Simulation summary

In experiments on BiI (C2/m), the band gap is 0.09 eV (ARPES). We ran HSE on beta-BiI and found that its calculated electronic band gap is 1.24 eV.